1. C11H11BF2O3S (P-1): r2SCAN+rVV10 shear modulus G 4.6 GPa, Young's modulus 12.2 GPa, negative ratio of transverse to axial strain 0.34, mass density 1.61 g cm⁻³, K 11.2 GPa, universal anisotropic index 5.0
2. Ba3SbO (Pm-3m): r2SCAN+rVV10 elastic stiffness C11 85.1 GPa, elastic stiffness C12 27.2 GPa, elastic stiffness C44 24.2 GPa
3. Pt7MnCa2P3 (I-4m2): DFT (r2SCAN) worst-axis ρ0λ 115 ×10⁻¹⁶ Ω m², current spin polarisation P 27 %
4. Zn4CdSe4Te (R3m), at a pressure of 0.5 GPa: Stillinger-Weber (force field) (remark: without LO-TO splitting) ω_max(Γ) 328 cm⁻¹
5. C12H14N4O4Zn (C2/c): r2SCAN+rVV10 elastic stiffness C11 18.7 GPa, elastic stiffness C12 13.4 GPa, elastic stiffness C13 13.1 GPa, elastic stiffness C22 23.8 GPa, elastic stiffness C23 20.7 GPa, elastic stiffness C33 25.0 GPa
6. Pnma Sb2Se3(100) on Fm-3m KI(110): r2SCAN+rVV10 ideal work of separation 0.187 J/m^2, minimum distance across the interface d_min 3.37 angstrom, potential step due to the interface dipole 0.281 eV
7. NaCl-type SrSe, interstitial H atom: r2SCAN+rVV10 with HSE06 band edges charge-state transition level (+/-) referenced to the VBM 1.71 eV, charge-state transition level (+/-) under the CBM 1.36 eV
8. PtCu6Ag (P4/mmm): DFT (r2SCAN) elastic stiffness C11 211 GPa, elastic stiffness C12 137 GPa, elastic stiffness C13 143 GPa, elastic stiffness C33 206 GPa, elastic stiffness C44 90.7 GPa, elastic stiffness C66 84.8 GPa
9. TiHf3C2As2 (P3m1): DFT (r2SCAN) Vzz(Ti) -1.13 ×10²¹ V/m², EFG asymmetry (Ti) 0.00, magnitude of the Ti quadrupole coupling constant 6.78 MHz, highest Ti NQR frequency 1.45 MHz
10. MgGa2F6 (C2/c): DFT (r2SCAN) elastic stiffness C44 21.5 GPa, elastic stiffness C55 29.8 GPa, elastic stiffness C66 21.9 GPa, elastic stiffness C15 11.5 GPa, elastic stiffness C25 8.6 GPa, elastic stiffness C35 11.8 GPa
11. HfCs2F6 (P-3m1), vacancy on the F sublattice, defect formation energy minimized over growth conditions: r2SCAN with HSE06 band edges energy of formation for net charge +1 with the electron chemical potential at the VBM -5.89 eV, energy of formation for net charge 0 with the electron chemical potential at the VBM 1.32 eV, energy of formation for net charge -1 with the electron chemical potential at the VBM 10.17 eV
12. LaCa3As3 (P2_13): r2SCAN+rVV10 and r2SCAN maximum longitudinal piezoelectric modulus e 0.29 C/m2, max. longitudinal piezo coefficient d 5.3 pC/N, maximum shear piezoelectric coefficient d 9.2 pC/N, magnitude of the hydrostatic piezoelectric strain constant 0.0 pC/N, max. longitudinal piezo voltage constant g 25.9 mV m/N, largest electromechanical coupling k_t² 0.5 %
13. Ti2Hf4C3S3 (C2/c): DFT (r2SCAN) V/N 14 Å3/atom
14. roaldite (Fe4N), (111) slab, terminated by N over 4 Fe: DFT (r2SCAN) work function 5.6 eV
15. CrLiCs2O4 (Cc): r2SCAN+U minimum chromium–oxygen bond distance d_min 1.69 angstrom, minimum lithium–oxygen bond distance d_min 1.92 angstrom, minimum cesium–oxygen bond distance d_min 3.07 angstrom
16. zinc-blende GaP (F-43m), Mg on Ga's site next to a vacancy of P: hybrid DFT (HSE06) (remark: shallow levels aren't counted) upper limit of the stable charge-state range 2 e, lowest stable q -3 e
17. PtS (P4_2/m), Cl substituting for S, defect formation energy minimized over growth conditions: r2SCAN with HSE06 band edges energy of formation for net charge +1 with the electron chemical potential at the VBM 0.66 eV, energy of formation for net charge 0 with the electron chemical potential at the VBM 1.87 eV
18. Na2Y2O7B2 (P2_1/c): DFT (r2SCAN) electron effective mass for density of states calculations 0.64 m_e, electron effective density of states (Nc) at 300 K 1.3e+19 cm⁻³, splitting between the lowest and second-lowest conduction bands 0.44 eV, hole effective mass 7.6 m_e, hole density-of-states effective mass 14 m_e, hole effective density of states (Nv) at 300 K 1.3e+21 cm⁻³
19. Ga2ZnPdLa (I-4m2), (100) slab, film thickness 4.3 Å: hybrid DFT (HSE06) calculated band gap 0.0 eV
20. Fe14O15 (P-1): r2SCAN+U V/N 10 Å3/atom
21. marcasite-type FeSe2: AM05 V/N 16 Å3/atom [lab value: volume 16.52 Å³/atom (198 K, diffraction)]
22. SnMgGe2Cl8 (P-1): r2SCAN+rVV10 shifted to the HSE06 gap 589 nm refractive index along an indicatrix axis inclined at 28° to a 2.09, RI at 589 nm (49° from the c axis) 2.11, RI at 589 nm (41° from the c axis) 2.13
23. MnBa2O3 (C2/c): r2SCAN+U electron effective mass for density of states calculations 3.5 m_e, electron effective density of states (Nc) at 300 K 1.6e+20 cm⁻³, E(next same-spin CB) − E(lowest CB) 0.00 eV, hole effective mass 29 m_e, hole density-of-states effective mass 15 m_e, hole effective density of states (Nv) at 300 K 1.5e+21 cm⁻³
24. Cu2BiO4 (Fddd): r2SCAN+U magnetization M 0.0 Bohr magnetons per atom